Simulation summary

Formula, Symmetry, System, expt., Method, Remark, Result
Lu7Bi8RhO32, C2, (011) surface, -, DFT-r2SCAN, -, E_surf 0.97 J m⁻²
SrNiF6, R-3m, "(11-20) surface, 3.6 Å film", -, PBEsol+U, -, E_vac − E_CBM 6.91 eV
AgCu2PO4, P-42c, -, -, r2SCAN+rVV10, -, formation energy -1.21 eV atom⁻¹
Cr2BeB2, "P4/mbm, tetragonal", -, -, DFT-r2SCAN, -, bare conduction-electron plasma energy Ep 2.73 eV; lowest of the three principal unscreened plasma energies 2.59 eV; percentage of solar radiation absorbed by an opaque slab 48 %; VLT (10 nm film) 16 %; hyperbolic window width 0.00 eV; avg. Im ε_inter for λ from 800 to 2500 nm 19
Y6Ga2Al, "P-62m, hexagonal", -, -, DFT-r2SCAN, -, "plasma energy 2.06 eV; rms electron group velocity at EF 2.79 ×10⁵ m/s; bulk resistivity × electron mean free path 35.9 ×10⁻¹⁶ Ω m²; ħω_p,min 1.72 eV; largest principal plasma frequency 2.61 eV; best-axis ρλ 21.6 ×10⁻¹⁶ Ω m²"
LaIrGe, "I41md, tetragonal", -, -, PBEsol with spin–orbit coupling, -, superconducting gap Δ 0.073 meV; London penetration length 110 nm; coherence length 640 nm; phonon-enhanced Sommerfeld coefficient 4.2 mJ/(K² mol of formula units); DOS at EF summed over both spin channels 0.40 per eV per atom; ħΩ_p 2.3 eV
MgCdZn2Se4, "R3m, rhombohedral", in the MgCdZn2S4 lattice, -, DFT-HSE06, -, theoretical lowest direct bandgap 2.419 eV
Co2CrO5, "C2/c, monoclinic", -, -, r2SCAN+U, -, theoretical band gap Eg 0.65 eV
HfTiS6, Pm, -, -, r2SCAN+rVV10, -, electron effective mass 0.98 m0
RbCrUO6(NO3), "P21/c, monoclinic", -, -, DFT-r2SCAN, -, formation energy -1.97 eV atom⁻¹
Yb3PbO, Pm-3m, holes, -, r2SCAN with spin–orbit coupling, "The undoped crystal's own electrons and holes change the coefficient by 10 μV/K or more up to 10²¹ per cm³ at 300 K, up to 10²¹ at 600 K and up to 10²¹ at 900 K, and the second set's often at heavier doping and lower temperature too. Those values, of which some even have their sign reversed, hang on the overlap, and on giving electrons and holes the same relaxation time. r2SCAN can close a real gap; The holes are so heavy that they may hop rather than move in bands, which the calculation assumes", Seebeck coefficient S at T = 600 K and doping concentration 1e+18 cm⁻³ -82 uV/K; Seebeck coefficient S at T = 600 K and doping concentration 1e+19 cm⁻³ -82 uV/K; Seebeck coefficient S at T = 600 K and doping concentration 1e+20 cm⁻³ -83 uV/K; Seebeck coefficient S at T = 600 K and doping concentration 1e+21 cm⁻³ -87 uV/K
magnesite (MgCO3), R-3c, -, volume 9.31 Å³/atom (diffraction), DFT-r2SCAN, -, volume 9.3 Å3/atom
Cs2NaAlI6, P-3m1, -, -, DFT-r2SCAN, -, ρ_calc 4.079 g/cm^3; average nearest-neighbor distance 3.076 Å; a-axis length 8.251 Å; unit-cell edge length c 7.439 Å; mean distance d_avg of the 6 nearest atoms from the Al site 2.796 Å
La3RhIn3Sn2, P-62m, "(10-10) surface, 13.3 Å film", -, DFT-HSE06, -, work function φ 3.17 eV
Sc4GePTe2, P2/m, -, -, DFT-r2SCAN, -, interband imaginary permittivity ε″ at 3 eV 11; interband imaginary permittivity ε″ at 5 eV 8.5
Sr6(BP4O16)(PO4), "I-4c2, tetragonal", absolute temperature 300 K, -, DFT-r2SCAN, -, phonon thermal conductivity (κph) 0.76 W/(m·K); isotopically pure lattice thermal conductivity 0.76 W/(m·K); lattice thermal conductivity at a grain size of 100 nm 0.74 W/(m·K); lattice component of thermal diffusivity 0.39 mm²/s; isochoric volumetric heat capacity 1.96 MJ/(m³ K)
ScRhPtCu, "F-43m, cubic", -, -, DFT-r2SCAN, -, copper 3d occupation number per atom 9.7; DOS-weighted average of E − EF over occupied Cu 3d states -2.11 eV
Tl3Bi2InTe6, "C2/m, monoclinic", -, -, r2SCAN+rVV10, -, zz component of the In electric-field-gradient tensor in its principal axis system 1.04 ×10²¹ V/m²; indium electric field gradient (EFG) asymmetry parameter 0.39
CuAl3As2Se2, "P-4m2, tetragonal", "selenium antisite on the arsenic site (SeAs), growth conditions most conducive to defect formation", -, r2SCAN with HSE06 band edges, further charges may be stable, midgap formation energy 0.76 eV
Cu2FeSnS4, "I-42m, tetragonal", "(0 0 1) surface plane, terminated by half a layer of Cu over 2 S", -, DFT-r2SCAN, -, depth of empty surface states below the conduction band minimum 0.12 eV; azimuthally averaged tensile surface stress -0.1 N/m
Sc11Mg9Ag4, "Cmmm, orthorhombic", -, -, DFT-r2SCAN, -, Sc 3d projected DOS at the Fermi level (states/eV per Sc atom) 1.29; Ag 4d projected DOS at the Fermi level (states/eV per Ag atom) 0.041
orthorhombic Zr3AlN(001) grown on monoclinic zirconia(110), -, -, -, r2SCAN+rVV10, -, shortest interfacial contact distance 2.08 Å; dipole-induced potential shift at the interface 1.10 eV
BiCu2GaSe4, I-42m, -, -, r2SCAN and r2SCAN+rVV10, -, highest linear electro-optical (Pockels) coefficient 2.27 pm/V; maximum electro-optic figure of merit n³r 76.8 pm/V; largest electro-optic n³r normalised to the permittivity along the field 4.53 pm/V
Sr3Ga3Ge2TaO14, "P321, trigonal", "neutral strontium monovacancy (VSr), 46-site supercell", -, WC, -, total magnetization of the cell 2 Bohr magnetons; maximum local spin moment 0.402 Bohr magnetons
FeIr2Be, Fm-3m, (111) surface, -, DFT-r2SCAN, -, E_surf 3.11 J m⁻²
Y3Al2, P42/mnm, -, Y3Al2 (phase not stated): density 4.101 g/cm³ (X-ray density), DFT-r2SCAN, -, zero-point lattice expansion ΔV/V 0.42 % of volume; 300 K volume 26.36 Å3/atom; density at 300 K 4.04 g/cm^3; static-lattice bulk modulus 61 GPa; bulk modulus of elasticity at 0 K 60 GPa; bulk modulus of elasticity at 300 K 59 GPa
BiSiTe3, "R-3, rhombohedral", -, -, r2SCAN shifted to the HSE06 gap with spin–orbit coupling, -, theoretical absorption onset energy minus bandgap 0.19 eV; direct absorption onset at α = 10 μm⁻¹ 1.34 eV; α at 589 nm (direct transitions only) 45 per μm; limiting efficiency of a 0.5-micrometre-thick solar cell based on the direct absorption spectrum 12.8 %
CuAu-ordered CuInSe2, -, biaxially strained by -3% in the (001) plane, "unstrained CuInSe2 (I-42d): thermal conductivity 3.7 W/(m K) (298 K); unstrained CuInSe2 (chalcopyrite, I-42d): thermal conductivity 0.086 W/(cm K), thermal conductivity 3.7 W/(m K) (300 K)", DFT-PBEsol, -, "frequency of the lowest Γ-point optical mode (negative values denote imaginary frequencies) 50.44 cm^-1; κl,avg (300 K) 7.642 W/(m·K); lattice thermal conductivity perpendicular to the c axis at 300 K 7.811 W/(m·K); lattice thermal conductivity parallel to c (300 K) 7.304 W/(m·K); average κL at 300 K (isotopically pure) 7.732 W/(m·K)"
PbSb2O6-type CaSb2O6, P-31m, -, -, DFT-r2SCAN, -, max. polar LO freq. 707 cm^-1
InGa5Sb6, P3m1, -, -, PET-OMat-S (machine-learned potential), -, frequency of the lowest Γ-point optical mode (negative values denote imaginary frequencies) 25.43 cm^-1
Ca2Pd3Sn2, "R3m, rhombohedral", -, -, DFT-r2SCAN, -, volume 21.4 Å3/atom
CdP2, Pna21, -, "CdP2 (tetragonal): electronic permittivity 8.1 (single crystal, in the basal plane, 300 K, infrared reflectivity oscillator fit)", DFT-r2SCAN, -, frequency of the strongest Raman-active phonon 452 cm^-1; strongest Raman peak area as % of total spectral area 14; absolute Raman efficiency of the dominant peak 340 ×10⁻⁹ per cm per sr; Raman scattering efficiency integrated over the whole spectrum 2400 ×10⁻⁹ per cm per sr; ⟨ε∞⟩ 8.77